Calculated properties

Calculations on triclinic Ba2Mn2TiSi2O9(PO4) (P-1, #2) with r²SCAN+U yield a calculated slope of the minimum direct gap vs. ln(V/V_0) of 0.88 eV, a logarithmic volume derivative of the magnetic moment of 0.05 and a bulk modulus of 70.6 GPa. With r²SCAN+rVV10, we obtain for triclinic C18H24CuN2O12 (P-1, #2) a calculated slope of the minimum direct gap vs. ln(V/V_0) of -1.49 eV and a bulk modulus of 16.9 GPa. Calculations on BaGa2O4 (P6322) with r²SCAN yield a calculated slope of the minimum direct gap vs. ln(V/V_0) of -1.51 eV and a bulk modulus of 86.7 GPa. Calculations on quadruple perovskite SrCu3Sn4O12 with r²SCAN yield a calculated slope of the minimum direct gap vs. ln(V/V_0) of -6.78 eV, a logarithmic volume derivative of the magnetic moment of 0.05 and a bulk modulus of 199 GPa. With r²SCAN, we obtain for rhombohedral ScAlF6 (R-3, #148) a calculated slope of the minimum direct gap vs. ln(V/V_0) of -3.13 eV and a bulk modulus of 16.5 GPa. With r²SCAN, we obtain for PbSiF6 (R-3m) a calculated slope of the minimum direct gap vs. ln(V/V_0) of -2.57 eV and a bulk modulus of 72.9 GPa. Calculations on rhombohedral SrBi2SnO6 (R3, #146) with r²SCAN yield a calculated slope of the minimum direct gap vs. ln(V/V_0) of 0.30 eV and a bulk modulus of 67.3 GPa. Calculations on BiIn3S6 (P21/m) with r²SCAN+rVV10 yield a calculated slope of the minimum direct gap vs. ln(V/V_0) of 1.52 eV and a bulk modulus of 31.9 GPa. With r²SCAN+rVV10, we obtain for hexagonal magnesium selenide (MgSe) (P63/m, #176) a calculated slope of the minimum direct gap vs. ln(V/V_0) of -4.09 eV and a bulk modulus of 36.9 GPa. Measurements on MgSe (Fm-3m) find a bulk modulus of 62.8 GPa (powder, energy-dispersive X-ray diffraction under pressure). Calculations on triclinic C30H24CoN8O10 (P-1, #2) with r²SCAN+rVV10 yield a calculated slope of the minimum direct gap vs. ln(V/V_0) of 0.10 eV and a bulk modulus of 19.9 GPa.